Measurements on Al2O3 (R-3c, hexagonal axes, 30 atoms per cell, diffraction) yield a cell volume of 255 Å³.